Calculated properties

Q: What does r2SCAN+rVV10 give for TlSrLaCl6 [P-31c]?
A: The mean Bader basin volume (Tl) is 33.4 Å³, the mean Bader basin volume (Sr) is 19.0 Å³, the mean Bader basin volume (La) is 20.9 Å³ and the mean Bader basin volume (Cl) is 37.3 Å³.

Q: What does r2SCAN+rVV10 give for CsK2Bi [Fm-3m]?
A: The electron density of states mass is 0.13 m_e, the effective density of conduction states at 300 K is 1.2e+18 per cm³, the distance to the next conduction band is 1.30 eV, the hole mass is 1.2 m_e, the hole density of states mass is 5.3 m_e and the effective density of valence states at 300 K is 3.1e+20 per cm³.

Q: What does r2SCAN and HSE06 give for Cs2Na2IrO4 [C2/m]?
A: The highest polar longitudinal frequency is 691 cm-1.

Task: estimate the SCAN+rVV10 result for HfNiCuIn [F-43m].
Answer: formation energy -0.38 eV/atom

Q: What does AM05 give for L12 LuPd3?
A: The volume is 16.2 Å³/atom.
As measured, it has a volume of 16.43 Å³/atom (diffraction).

Task: estimate the PET-OMAD-S (machine-learned potential) result for Zr2CoNi [P21/m] (at 8 GPa).
Answer: lowest optical phonon at the zone centre (negative if imaginary) 110.7 cm⁻¹

Task: estimate the revTPSS result for LaGaAsBi [C2221] (remark: doubtful: it includes the strain energy of another functional's geometry).
Answer: formation energy -0.75 eV/atom

Task: estimate the DFT (PBEsol) result for B5Bi2As2Sb [R3m] (biaxially strained by +2% in the (0001) plane).
Answer: energy relative to the unstrained cell 10.48 meV/atom and mean in-plane stress, positive in tension 4.736 GPa